Simulation summary

When V3FeRu2 in P4/mmm is calculated with DFT (r2SCAN), the ΔE_f is -0.23 eV/atom.

We ran DFT (r2SCAN) on NaZnPOS3 in P1 and found that its ΔE_f is -1.13 eV/atom.

When Sc3MgN in Pm is calculated with DFT (r2SCAN), the ΔE_f is -0.83 eV/atom.

When V2Ti2O7 in P-1 is calculated with SCAN+rVV10 (remark: doubtful: it includes the strain energy of another functional's geometry), the ΔE_f is -3.05 eV/atom.

When FeGa3 (P42/mnm) is measured, the formation enthalpy is -99.2 kJ/mol (powder, 298 K, direct synthesis calorimetry). When iron trigallide (FeGa3) in P4_2/mnm is calculated with PET-OMat-S (machine-learned potential), the ΔE_f is -0.23 eV/atom.

When NiCu7Zn4 in P-1 is calculated with DFT (r2SCAN), the ΔE_f is -0.07 eV/atom.

We ran r2SCAN+rVV10 on Pd3InSb8 in R-3 and found that its ΔE_f is -0.24 eV/atom.

We ran DFT (r2SCAN) on LiUNbO6 in P21/c and found that its ΔE_f is -3.00 eV/atom.

We ran r2SCAN+U on PaNbVO6 in P-31c and found that its ΔE_f is -3.14 eV/atom.

We ran DFT (r2SCAN) on Mn5Ge2 in Ibam and found that its ΔE_f is -0.17 eV/atom.

We ran WC on Au8AgIn2 in Immm (remark: doubtful: it includes the strain energy of another functional's geometry) and found that its ΔE_f is -0.07 eV/atom.

When Mg3InAlS6 in R3m is calculated with HSE06+D3(BJ), the ΔE_f is -1.28 eV/atom.

We ran hybrid DFT (HSE06) on Au2SnSTe2 in P3m1 and found that its ΔE_f is -0.03 eV/atom.

When chalcopyrite lithium gallium telluride is calculated with r2SCAN+rVV10, the ΔE_f is -0.72 eV/atom.

When TmCu4Ag in F-43m is calculated with DFT (r2SCAN), the ΔE_f is -0.26 eV/atom.

When Ti4NbAu3 in P4/mmm is calculated with DFT (r2SCAN), the ΔE_f is -0.32 eV/atom.

We ran DFT-PBEsol on SrHOCl in P6_3mc and found that its ΔE_f is -2.20 eV/atom.

We ran DFT (r2SCAN) on Cu2ScAlO4 in P-3m1 and found that its ΔE_f is -2.36 eV/atom.

When Nb6FeBi2 in P-62m is calculated with MACE-MPA-0 (machine-learned potential), the ΔE_f is 0.08 eV/atom.

We ran MACE-MPA-0 (machine-learned potential) on Ca2TiSnO6 in Fm-3m and found that its ΔE_f is -2.73 eV/atom.

We ran vdW-DF3-opt2 on TiNb2S6 in P-3m1 and found that its ΔE_f is -1.23 eV/atom.

We ran DFT (r2SCAN) on CaLa5 in P-62m and found that its ΔE_f is 0.05 eV/atom.

We ran r2SCAN+rVV10 on Tb3Ni13B2 in P6/mmm and found that its ΔE_f is -0.42 eV/atom.

When PtTi2Te4 in P2_1/m is calculated with r2SCAN+rVV10, the ΔE_f is -0.71 eV/atom.

When ScHfO in P4/nmm is calculated with DFT-PBEsol, the ΔE_f is -2.01 eV/atom.

When RbAg2AuS2 in C2/m is calculated with r2SCAN+rVV10, the ΔE_f is -0.48 eV/atom.

When Zr6Si2BC in C2/m is calculated with DFT (r2SCAN), the ΔE_f is -0.80 eV/atom.

We ran DFT (r2SCAN) on Ca3Ag2 in Immm and found that its ΔE_f is -0.22 eV/atom.

When BaAcGaTiO6 in F-43m is calculated with r2SCANh, the ΔE_f is -3.21 eV/atom.

When CsK4Br5 in Immm is calculated with r2SCAN+rVV10, the ΔE_f is -1.97 eV/atom.

When zirconium monoboride (ZrB) in Pnma is calculated with DFT (r2SCAN), the ΔE_f is -0.74 eV/atom.

When Ag3VS4 in P-43m is calculated with r2SCAN+rVV10, the ΔE_f is -0.41 eV/atom.